Computed values

TiGeSb (space group P4/nmm) by a learned potential, harmonic, on a structure that the potential relaxed and DFT didn't → upper-to-lower edge frequency ratio of the lowest phonon band gap (machine-learning potential, 1 if no gap) 1.06, zero-point energy from a machine-learned potential 32.4 meV per atom, harmonic lattice entropy at 298 K from ML force field phonons 95.4 J/(mol K)
cristobalite-type BPO$_4$ by PET-OMAD-S (machine-learned potential) → S_298.15 64.80 J/(mol K)
orthorhombic OsB$_2$ (space group Pmmn) by PBEsol with the coupling to phonons → Sommerfeld constant γ 2.06 mJ/(mol K²); vs measured: Sommerfeld coefficient 1.95 mJ/(mol K²) (below 10 K, by heat capacity, on a single crystal)
Cd$_3$ZnTe$_4$ (space group P-43m) by PET-OMAD-S (machine-learned potential) → orientation-averaged linear thermal expansion coefficient α$_L$(300 K) 9.078 ppm/K, Grüneisen coefficient at a temperature of 300 K 0.930, constant-pressure heat capacity (Cp) at 300 K 195.60 J/(mol K), S_298.15 364.24 J/(mol K)
InPdLi$_2$ (space group F-43m) by PET-OMAD-S (machine-learned potential) → wavenumber of the lowest-lying optical phonon at the Brillouin zone centre (negative if imaginary) 142.7 1/cm, orientation-averaged linear thermal expansion coefficient α$_L$(300 K) 18.88 ppm/K, Grüneisen coefficient at a temperature of 300 K 1.552, constant-pressure heat capacity (Cp) at 300 K 92.28 J/(mol K), S_298.15 125.52 J/(mol K)
Cd$_2$TeS (space group P-4m2) by DFT (PBEsol) → orientation-averaged linear thermal expansion coefficient α$_L$(300 K) 4.926 ppm/K, Grüneisen coefficient at a temperature of 300 K 0.546, constant-pressure heat capacity (Cp) at 300 K 95.60 J/(mol K), S_298.15 168.92 J/(mol K)
Heusler SnNi$_2$Sc by DFT (PBEsol) → wavenumber of the lowest-lying optical phonon at the Brillouin zone centre (negative if imaginary) 105.8 1/cm, orientation-averaged linear thermal expansion coefficient α$_L$(300 K) 13.92 ppm/K, Grüneisen coefficient at a temperature of 300 K 2.213, constant-pressure heat capacity (Cp) at 300 K 99.00 J/(mol K), S_298.15 140.96 J/(mol K)
MnBa$_4$O$_5$ (space group Pmmn) by a learned potential, harmonic, on a structure that the potential relaxed and DFT didn't → upper-to-lower edge frequency ratio of the lowest phonon band gap (machine-learning potential, 1 if no gap) 1, zero-point energy from a machine-learned potential 36.6 meV per atom, harmonic lattice entropy at 298 K from ML force field phonons 323 J/(mol K)
CsCl-type AlRu, pressure: 12 GPa by DFT (PBEsol) → orientation-averaged linear thermal expansion coefficient α$_L$(300 K) 6.167 ppm/K, Grüneisen coefficient at a temperature of 300 K 1.718, constant-pressure heat capacity (Cp) at 300 K 44.62 J/(mol K), S_298.15 46.96 J/(mol K)
BaMgS2 (space group Cmc21) by a learned potential, harmonic, on a structure that the potential relaxed and DFT didn't → upper-to-lower edge frequency ratio of the lowest phonon band gap (machine-learning potential, 1 if no gap) 1, zero-point energy from a machine-learned potential 36.2 meV per atom, harmonic lattice entropy at 298 K from ML force field phonons 128.0 J/(mol K)
zinc blende ZnS by DFT (PBEsol) → orientation-averaged linear thermal expansion coefficient α$_L$(300 K) 6.492 ppm/K, Grüneisen coefficient at a temperature of 300 K 0.799, constant-pressure heat capacity (Cp) at 300 K 45.12 J/(mol K), S_298.15 58.46 J/(mol K); vs measured: linear thermal expansion coefficient 6.2 10⁻⁶/K (zincblende, 300 K), Grüneisen parameter -0.14 (zincblende, low-temperature limit, from thermal expansion), heat capacity 45.8 J/(mol K) (sphalerite, 293 K), standard entropy 57.7 J/(mol K) (sphalerite, 298.15 K)
tetragonal InTlTe$_2$, element: Tl by PBEsol, harmonic → edge ratio ν$_{high}$/ν$_{low}$ of the lowest-frequency vibrational band gap calculated with PBEsol (1 if no gap opens) 1.18, harmonic ZPVE at the GGA-PBEsol level 14.9 meV per atom, phonon entropy at 298 K calculated with the PBEsol functional 215.2 J/(mol K), mean vibration frequency ⟨ω⟩ of thallium atoms with the PBEsol functional 37 1/cm, mean force constant of Tl (PBEsol) 19 N/m, 1D u$_{rms}$ (Tl, 0 K, PBEsol) 0.0505 Å
α-CsCl (space group Pm-3m) by DFT (PBEsol) → orientation-averaged linear thermal expansion coefficient α$_L$(300 K) 49.78 ppm/K, Grüneisen coefficient at a temperature of 300 K 2.281, constant-pressure heat capacity (Cp) at 300 K 54.20 J/(mol K), S_298.15 102.14 J/(mol K); vs measured: linear thermal expansion coefficient 46.3 10⁻⁶/K (295 K), Grüneisen parameter 1.97 (expansion), heat capacity 12.6 cal/(mol K) (298 K), standard entropy 101.2 J/(mol K) (cubic, 298 K)
Ag3AsS4 (space group I-42m), element: Ag by PET-MAD, harmonic, at constant volume, on a structure that the potential relaxed and DFT didn't → harmonic heat capacity at 298 K by a learned potential 185.6 J/(mol K)
B4AsN3 (space group P-43m) by DFT (PBEsol) → orientation-averaged linear thermal expansion coefficient α$_L$(300 K) 3.848 ppm/K, Grüneisen coefficient at a temperature of 300 K 1.141, constant-pressure heat capacity (Cp) at 300 K 101.44 J/(mol K), S_298.15 60.056 J/(mol K)
cubic TaC, pressure: 5 GPa by DFT (PBEsol) → orientation-averaged linear thermal expansion coefficient α$_L$(300 K) 4.870 ppm/K, Grüneisen coefficient at a temperature of 300 K 1.910, constant-pressure heat capacity (Cp) at 300 K 36.82 J/(mol K), S_298.15 40.46 J/(mol K); vs measured: TaC (Fm-3m) at ambient pressure: linear thermal expansion coefficient 6.7 10⁻⁶/K (polycrystal, 298 to 1273 K), standard entropy 10.1 cal/(mol K) (S(298.15 K) - S(0 K)); TaC (rock salt (B1), Fm-3m) at ambient pressure: heat capacity 36.76 J/(mol K) (298 K)
antiperovskite PbCa$_3$O by DFT (PBEsol) → wavenumber of the lowest-lying optical phonon at the Brillouin zone centre (negative if imaginary) 99.80 1/cm, orientation-averaged linear thermal expansion coefficient α$_L$(300 K) 15.50 ppm/K, constant-pressure heat capacity (Cp) at 300 K 118.00 J/(mol K), S_298.15 162.85 J/(mol K)
Be (space group P6$_3$/mmc) by PET-OMAD-S (machine-learned potential) → S_298.15 8.975 J/(mol K); vs measured: standard entropy 9.5 J/(mol K) (298.15 K)
Nb$_2$BaSi$_3$O$_{12}$ (space group P2$_1$3) by a learned potential, harmonic, on a structure that the potential relaxed and DFT didn't → upper-to-lower edge frequency ratio of the lowest phonon band gap (machine-learning potential, 1 if no gap) 1.02, zero-point energy from a machine-learned potential 85.1 meV per atom, harmonic lattice entropy at 298 K from ML force field phonons 319 J/(mol K)
full-Heusler SnNi$_2$Hf (space group Fm-3m) by DFT (PBEsol) → wavenumber of the lowest-lying optical phonon at the Brillouin zone centre (negative if imaginary) 118.0 1/cm, orientation-averaged linear thermal expansion coefficient α$_L$(300 K) 12.83 ppm/K, Grüneisen coefficient at a temperature of 300 K 2.430, constant-pressure heat capacity (Cp) at 300 K 100.36 J/(mol K), S_298.15 156.96 J/(mol K)
CdZnTe$_2$ (space group P-4m2) by PET-OMAD-S (machine-learned potential) → orientation-averaged linear thermal expansion coefficient α$_L$(300 K) 7.711 ppm/K, Grüneisen coefficient at a temperature of 300 K 0.770, constant-pressure heat capacity (Cp) at 300 K 97.32 J/(mol K), S_298.15 175.48 J/(mol K)
TiHf$_3$B$_8$ (space group P6/mmm) by PET-OMAD-S (machine-learned potential) → orientation-averaged linear thermal expansion coefficient α$_L$(300 K) 6.000 ppm/K, Grüneisen coefficient at a temperature of 300 K 1.422, constant-pressure heat capacity (Cp) at 300 K 197.3 J/(mol K), S_298.15 165.8 J/(mol K)
ZrHf$_2$C$_3$ (space group I4/mmm) by DFT (PBEsol) → wavenumber of the lowest-lying optical phonon at the Brillouin zone centre (negative if imaginary) 134.2 1/cm, orientation-averaged linear thermal expansion coefficient α$_L$(300 K) 5.301 ppm/K, Grüneisen coefficient at a temperature of 300 K 1.562, constant-pressure heat capacity (Cp) at 300 K 114.12 J/(mol K), S_298.15 113.52 J/(mol K)
beta″-Al$_3$Mg by PBEsol, quasi-harmonic to first order, at constant pressure → C$_p$ at 300 K (PBEsol) 96.0 J/(mol K)